At the HSE06 level, BaGeMoO$_6$ [P312] shows a theoretical band gap of 3.05 eV.

According to HSE06, MnMgK$_2$Cl$_6$ [R-3m] has a theoretical band gap of 5.29 eV.

At the LDA level, Zn$_2$AgCu$_3$Sr$_4$ [Cm] shows a theoretical band gap of 0.00 eV.

According to PBEsol, LiMoTiZr [F-43m] has a theoretical band gap of 0.00 eV.

At the HSE06 level, Ni$_2$Li$_3$SbO$_6$ [C2/m] shows a theoretical band gap of 4.71 eV.

At the GW (G₀W₀@r2SCAN) level, La2Ti2O7 [Cmc21] shows a theoretical band gap of 4.79 eV. In the lab, La2Ti2O7 (monoclinic perovskite, P21) shows a band gap of 3.8 eV.

At the SCAN0 level, RbN$_3$ [R-3m] shows a theoretical band gap of 6.12 eV.

According to HSE06, SnO2 [Pbcn] has a theoretical band gap of 3.08 eV. Experiment gives SnO2 (P42/mnm) a band gap of 3.6 eV (bulk).

At the HSE06 level, CaPoO3 [R-3] shows a theoretical band gap of 3.83 eV.

According to r2SCAN+rVV10, C$_8$H$_{12}$CaN$_2$O$_8$ [P2$_1$/c] has a theoretical band gap of 4.67 eV.

At the HSE06 level, the (110) W$_2$NbGe$_2$Si$_4$ surface [I4mm] (4.6 Å film) shows a theoretical band gap of 0.00 eV.

At the HSE06 level, NiCoGe$_2$Si$_2$ [R-3m] shows a theoretical band gap of 0.00 eV.

According to HSE06, Tl4InCl5 [I4] has a theoretical band gap of 2.83 eV.

At the HSE06 level, BiTlP$_2$S$_6$ [P2$_1$] shows a theoretical band gap of 2.46 eV. As measured, BiTlP2S6 (P21) has an optical gap of 1.81 eV (at 298 K, by diffuse reflectance).

According to HSE06, the (11-20) surface of Zr3NbC2N2 [P-6m2] (4.8 Å film) has a theoretical band gap of 0.00 eV.

At the HISS level, ScGe2 [Cmcm] (+1.12% shear strain between [100] and [001]) shows a theoretical band gap of 0.00 eV. Experimentally, unstrained ScGe2 (Cmcm) has a band gap of 0 eV (a metal, no gap).

According to HSE06, NaAsTe$_2$ [R-3m] has a theoretical band gap of 1.24 eV.

At the HSE06 level, SrGa$_2$Se$_4$O$_{12}$ [P-1] shows a theoretical band gap of 5.69 eV.

According to r2SCAN+rVV10, Cs$_2$SiSe$_4$ [C2/m] has a theoretical band gap of 2.24 eV.

At the HSE06 level, glaserite K$_3$NaS$_2$O$_8$ shows a theoretical band gap of 7.46 eV.

At the HSE06 level, Ag$_3$PO$_4$ [Pmn2$_1$] shows a theoretical band gap of 1.88 eV.

According to HSE06, InAuCu$_2$ [P4/mmm] has a theoretical band gap of 0.00 eV.

According to HSE06, Ag$_3$HfS$_4$ [P-43m] has a theoretical band gap of 0.00 eV.

At the HSE06 level, PbAuLa [P6$_3$/mmc] shows a theoretical band gap of 0.00 eV.

According to r²SCAN, Ga$_2$Pt$_2$NiFeTi$_2$ [P-4m2] has a theoretical band gap of 0.00 eV.

According to PBEsol, VP$_2$ [C2/m] (-1.6% uniaxial strain along [001]) has a theoretical band gap of 0.00 eV.

At the PBEsol level, Cu$_2$AgAsSe$_4$ [I-42m] (on the lattice of AgCu2AsS4) shows a theoretical band gap of 0.00 eV.

According to HSE06, AgInAlSe4 [I-4] has a theoretical band gap of 0.00 eV.

At the HISS+SOC level, AlGa$_2$ [C2/m] shows a theoretical band gap of 0.00 eV.

At the r²SCAN level, Cr$_2$GaNaO$_8$ [C2/m] shows a theoretical band gap of 2.49 eV.

At the PBEsol level, AlAuCo [F-43m] (remark: not the ground state) shows a theoretical band gap of 0.00 eV.

According to HSE06, AuRbCl$_4$ [C2/c] has a theoretical band gap of 3.18 eV. When AuRbCl4 (C2/c) is measured, the optical gap is 2.37 eV (layered ABX4 type, monoclinic, powder absorption spectroscopy).